* Pb2 Se1 Te1 (Pmm2, no. 25), +2.4% uniaxial strain along [010], other dimensions held: HISS calculated band-gap energy 0.9 eV [observed: unstrained PbSe0.5Te0.5 (alloy, Fm-3m): band gap 0.3 eV (300 K, optical gap)]
* Ca2 Na3 Nb1 O6 (Fddd, no. 70): HSE06 calculated band-gap energy 5.3 eV
* Au1 Ba1 O2 (P6₃/mmc, no. 194): HSE06 calculated band-gap energy 0.6 eV
* Co3 Hf2 Ni4 (C2/m, no. 12), -2.4% biaxial strain in the (010) plane: PBEsol+DMFT calculated band-gap energy 0.0 eV
* In3 Ir1 Sc4 (P4/mmm, no. 123): r2SCAN+rVV10 calculated band-gap energy 0.0 eV
* Nb1 O5 V1 (P2₁/m, no. 11): r2SCAN+D3(BJ)-ATM calculated band-gap energy 2.2 eV
* Al1 In1 P2 (Pmn2₁, no. 31): GW (G₀W₀@PBEsol) calculated band-gap energy 2.2 eV [observed: Al0.5In0.5P (alloy, F-43m): smallest direct gap 2.69 eV (film, 5 K)]
* Br1 Cl2 Cs1 (P6₃/mmc, no. 194): r2SCAN calculated band-gap energy 2.9 eV
* Se2 Sn1 Ta1 (P6̄m2, no. 187): HISS calculated band-gap energy 0.0 eV
* Bi4 Ga3 In1 S4 (P1, no. 1): HSE06+D3(BJ) calculated band-gap energy 0.7 eV
* Ni1 Rh1 Sn2 (Pnnm, no. 58): r2SCAN calculated band-gap energy 0.0 eV
* Al1 As1 In3 P2 Sb1 (Ima2, no. 46), +2% biaxial strain in the (001) plane: HSE06 calculated band-gap energy 0.6 eV
* Mg2CoWO6 (P21/c): HSE06 calculated band-gap energy 3.6 eV
* Mg1 S2 Zn1 (P4̄m2, no. 115), -0.75% biaxial strain in the (001) plane: HSE06 calculated band-gap energy 3.8 eV
* Cs3 Rb5 Se4 (Pm, no. 6): PBEsol calculated band-gap energy 1.7 eV
* Cl1 Cu1 H3 O3 Zn1 (P2₁/m, no. 11): HSE06 calculated band-gap energy 4.0 eV
* cubanite (CuFe₂S₃): r2SCAN0 calculated band-gap energy 2.9 eV
* Al1 Mg3 Sr4 (110) (P4/mmm, no. 123), 8.6 Å film: PBEsol calculated band-gap energy 0.0 eV
* C₁₀H₄Cl₅NO₂S (P1̄, no. 2), -2% uniaxial strain along [001]: BEEF-vdW calculated band-gap energy 2.2 eV
* Ga1 Sr1 Y1 (Pnma, no. 62): HSE06 calculated band-gap energy 0.3 eV
* Ca1 Co1 N1 (P4₂/mmc, no. 131): HSE06 calculated band-gap energy 0.7 eV
* HfTiFe3Sb2 (P1): HLE16 calculated band-gap energy 0.4 eV
* chalcopyrite MgSiAs₂, -1% biaxial strain in the (110) plane: PBEsol calculated band-gap energy 1.0 eV [observed: unstrained MgSiAs2 (I-42d): optical gap 1.83 eV (at an unstated temperature)]
* C1 Mn7 (C2/m, no. 12): r2SCAN calculated band-gap energy 0.0 eV